Formula & Space group & Functional & E_form [eV per atom] & experimental value \\
\hline
Mg2TiCuZn2CdSi2 & Amm2, #38 & r²SCAN & -0.15 & - \\
HgTe & F-43m & r²SCAN & -0.20 & formation enthalpy -33.9 kJ/mol (298 K) \\
Fr3K(SeO3)2 & P-3m1 & r²SCAN & -1.56 & - \\
ordered Cs0.75Li0.25SiAsTe & R3m, #160 & r²SCAN & -0.45 & - \\
ordered Ti0.5Zr0.5S0.5Se1.5 & P3m1, #156 & rVV10 & -1.11 & - \\
K2TaF8 & P-1, #2 & r²SCAN & -3.08 & - \\
Pd2Pt6Zn & P42/mnm & r²SCAN & -0.20 & - \\
Ti6Hg2C5 & P63/mmc & r2SCAN+rVV10 & -0.84 & - \\
RhVO4 & Cmcm & r²SCAN & -1.86 & - \\
Sc12Co5Al & Immm, #71 & r²SCAN & -0.21 & - \\
TlMnCl4 & Cccm, #66 & r2SCAN+U+rVV10 & -1.15 & - \\
AlO(NO3) & P21/c & r2SCAN+rVV10 & -1.45 & - \\
CdGa2Br2Cl6 & P-3, #147 & r2SCAN+rVV10 & -1.26 & - \\
ZnAl & R-3m, #166 & r²SCAN & 0.02 & - \\
chalcostibite copper antimony disulfide & Pnma, #62 & vdW-DF2 & -0.33 & formation enthalpy -127 kJ/mol (at 298 K, by electromotive force measurements) \\
RbPb2Br5 & I4/mcm & r2SCAN+rVV10 & -1.32 & - \\